Compound & Space group & measured & Functional & Result \\
\hline
cubic Zr3Pt & No. 223 & - & r2SCAN, harmonic & ratio of the lowest phonon gap's upper edge to its lower (1 if there is no gap) by r2SCAN 1; zero-point energy by r2SCAN 23.1 meV per atom; vibrational entropy at 298 K by r2SCAN 161.2 J/(mol K) \\
cubic BaMg3Ir & No. 221 & - & r2SCAN & energy above hull 20 meV/atom; cohesive energy 3.13 eV/atom; states at Fermi level 0.55 per eV per atom; unenhanced Sommerfeld coefficient 6.45 mJ/(mol K²); density 4.95 g/cm³; formation energy with spin-orbit coupling -0.258 eV/atom \\
tetragonal Pt2MnIn & No. 139 & - & r2SCAN & energy above hull 58 meV/atom; cohesive energy 4.88 eV/atom; states at Fermi level 0.30 per eV per atom; unenhanced Sommerfeld coefficient 2.84 mJ/(mol K²); density 14.42 g/cm³; formation energy with spin-orbit coupling -0.604 eV/atom \\
tetragonal MoPt3 & No. 139 & - & PBEsol+DMFT & electronic heat capacity coefficient γ 8.228 mJ/(mol K²) \\
half-Heusler ZrPtSn & - & - & r2SCAN & vibrational entropy (50 K) 9.9 J/(mol K); vibrational entropy (100 K) 35.7 J/(mol K); vibrational entropy (200 K) 77.7 J/(mol K); vibrational entropy (298 K) 105.6 J/(mol K); vibrational entropy (600 K) 156.6 J/(mol K); vibrational entropy (1000 K) 194.4 J/(mol K) \\
trigonal LaF3 & - & standard entropy = 107 J/(mol K) (298.15 K, calorimetric value) & r2SCAN & vibrational entropy (50 K) 9.2 J/(mol K); vibrational entropy (100 K) 31.2 J/(mol K); vibrational entropy (200 K) 75.2 J/(mol K); vibrational entropy (298 K) 108.4 J/(mol K); vibrational entropy (600 K) 174.0 J/(mol K); vibrational entropy (1000 K) 224.0 J/(mol K) \\
antiperovskite La3InO & No. 221 & - & PBEsol & lowest optical phonon at the zone centre (negative if imaginary) 88.03 cm⁻¹; mean linear thermal expansion coefficient at 300 K 10.11 10⁻⁶/K; mean Grüneisen parameter at 300 K 1.409; heat capacity at constant pressure at 300 K 121.60 J/(mol K); entropy at 298.15 K 201.15 J/(mol K) \\
trigonal HfTiInN & No. 164 & - & r2SCAN & energy above hull 15 meV/atom; cohesive energy 5.72 eV/atom; states at Fermi level 0.41 per eV per atom; unenhanced Sommerfeld coefficient 3.92 mJ/(mol K²); density 9.46 g/cm³; formation energy with spin-orbit coupling -1.161 eV/atom \\